Compound  Space group  System  Method  Remark  Result  lab value
LuBiO₃  R-3, rhombohedral  under an applied pressure of 4 GPa  PBEsol  without LO-TO splitting  maximum zone-center phonon frequency (no LO-TO splitting) 567 cm^-1  -
FrSm(SeO₄)₂  P-3, trigonal  -  r2SCAN shifted to the HSE06 gap  4f levels left out  direct-transition absorption onset at α = 1 × 10⁴ cm⁻¹ 6.66 eV; calculated absorption edge offset above Eg 0.51 eV; direct-transition absorption onset at α = 10 × 10⁴ cm⁻¹ 7.26 eV; absorption coefficient at 589 nm from direct transitions 0.00 per μm; ideal solar conversion efficiency of a 0.5 micron thick PV cell without phonon-assisted absorption 0.0 %  -
La₃BeScS₇  P6₃, hexagonal  -  evGW0 from r2SCAN  -  smallest direct gap from eigenvalue self-consistent GW0 2.81 eV  -
HoYAg₂Te₄  Cmm2, orthorhombic  -  r2SCAN+rVV10  -  NN Ag–Te separation 2.88 Å; NN Ho–Te separation 3.00 Å; NN Y–Te separation 3.02 Å  -
C₁₄H₁₂Ag₂N₂O₄  C2/c, monoclinic  -  r2SCAN+rVV10 shifted to the HSE06 gap  -  refractive index for 589 nm light polarised at an angle of 24° to the a-axis 1.69; n (λ = 589 nm, E at 40° to c) 1.94; refractive index nb at 589 nm 2.01  -
La₆CO₃N₂  C2/m, monoclinic  -  r²SCAN  -  bulk modulus B0 125 GPa  -
Sr₇Re₄O₁₉  C2/m, monoclinic  -  r²SCAN  -  first-order pressure coefficient of the electronic gap -8.5 meV/GPa; calculated ∂Eg/∂(ln V) 0.99 eV; calculated V(∂Eg^dir/∂V) 0.71 eV; d ln μ/d ln V of the magnetic moment μ 0.88; inverse volume compressibility 116 GPa  -
ordered In₀.₇₅Al₀.₂₅N  Cm, monoclinic  -  derived from a search for surface states (r2SCAN)  may differ on a face or cut of like energy  surface band gap as a percentage of the bulk gap at the semi-local level 67 %  -
Ag₂GaBO₄  P-1, triclinic  -  r²SCAN  -  ΔHf -1.49 eV per atom  -
RbAlSbH  R3m  -  r2SCAN+D3(BJ)  -  calculated bandgap energy 2.12 eV  -
Bi₂Mg₄O₉  P-3c1, trigonal  Fᵢ  r²SCAN  with one O atom pushed out of its site, with the framework broken  binding energy Eb of one inserted F atom -0.30 eV  -
TiPdGe  Pnma, orthorhombic  -  LDA  -  atomic volume 14.8 A^3/atom  TiPdGe (P-62m): volume = 15.52 Å³/atom (293 K, diffraction)
LaYAc₂O₆  P2₁/c, monoclinic  -  r²SCAN  -  6d-projected electron count per Ac site in the occupied bands 1.1; DOS-weighted average of E − E_VBM over occupied Ac 6d states -1.68 eV; 5f-projected electron count per Ac site in the occupied bands 0.4; DOS-weighted average of E − E_VBM over occupied Ac 5f states -1.16 eV; 2p-projected electron count per O site in the occupied bands 4.8; DOS-weighted average of E − E_VBM over occupied O 2p states -1.21 eV  -
C5H9AuBr3N  Pnma  -  r2SCAN+rVV10  -  mean net atomic charge of N from Bader analysis -1.44 e; mean net atomic charge of H from Bader analysis 0.04 e; mean net atomic charge of Au from Bader analysis 0.63 e; mean net atomic charge of C from Bader analysis 0.28 e; mean net atomic charge of Br from Bader analysis -0.31 e  -
FeTaSe₃  P2₁/m, monoclinic  -  r2SCAN+rVV10  -  d ln μ/d ln V of the magnetic moment μ 0.37  -
GeSb₄S₇  P2₁/m, monoclinic  V_Ge, at the defect's most favorable μ limit  r2SCAN+rVV10 with HSE06 band edges  -  formation energy E_f of the defect with charge +2 for a Fermi level at the top of the valence band 0.10 eV; formation energy E_f of the defect with charge +1 for a Fermi level at the top of the valence band 1.41 eV; formation energy E_f of the defect with charge 0 for a Fermi level at the top of the valence band 1.62 eV; formation energy E_f of the defect with charge -2 for a Fermi level at the top of the valence band 2.19 eV  -
HfSe₂I₂  C2/m, monoclinic  -  HSE06+D3(BJ)  -  atomic volume 30.1 A^3/atom  -
ZnV2O4  I41/amd  Ta substituting for V, 1 in 8  r²SCAN  not the ground state  unit-cell parameter a 5.960 Å; length of lattice vector c 8.542 Å; average distance from the dopant site to its 6 nearest neighbors 2.003 Å; volume change per atom 3.261 %  -
NbPd₂Au₆  C2/m, monoclinic  -  r²SCAN  -  4d-projected electron count per Nb site in the occupied bands 4.2; normalized first moment of the occupied Nb 4d projected density of states about EF -3.09 eV; 4d-projected electron count per Pd site in the occupied bands 9.3; normalized first moment of the occupied Pd 4d projected density of states about EF -2.98 eV; 5d-projected electron count per Au site in the occupied bands 9.7; normalized first moment of the occupied Au 5d projected density of states about EF -4.64 eV  -
K₂NiAs₂  Cmcm, orthorhombic  -  r2SCAN+rVV10  -  energy above the convex hull 0.0 meV per atom; cohesive energy Ec 3.10 eV per atom; ρ 3.71 g/cm3  -
K₄O(NO₂)₂  Ccce, orthorhombic  -  r2SCAN shifted to the HSE06 gap  -  long-wavelength index of refraction 1.60; ion-clamped dielectric constant 2.55; refractive index n (λ = 589 nm) 1.48; long-wavelength refractive-index anisotropy 0.064; optical anisotropy Δn (589 nm) 0.058; direct-transition absorption onset at α = 1 × 10⁴ cm⁻¹ 1.51 eV  -
SrY₂S₄  Pnma, orthorhombic  600 K  r²SCAN  -  κ_lat 1.3 W m⁻¹ K⁻¹; κL (isotopically pure) 1.3 W m⁻¹ K⁻¹; lattice contribution to the thermal conductivity with 100 nm grains 1.1 W m⁻¹ K⁻¹; lattice component of thermal diffusivity 0.79 mm²/s; volumetric specific heat at constant volume 1.65 MJ/(m³ K); Cv-weighted anharmonic phonon linewidth as % of frequency 4.4  -
SrMgSn  Pnma, orthorhombic  (010) surface plane, film thickness 4.9 Å  PBEsol  -  calculated bandgap energy 0.00 eV  -
Ba₂MgZn₄Sn₃  P-4m2, tetragonal  -  r²SCAN  -  real permittivity ε′ at 633 nm 6.4; ε″(633 nm) 23  -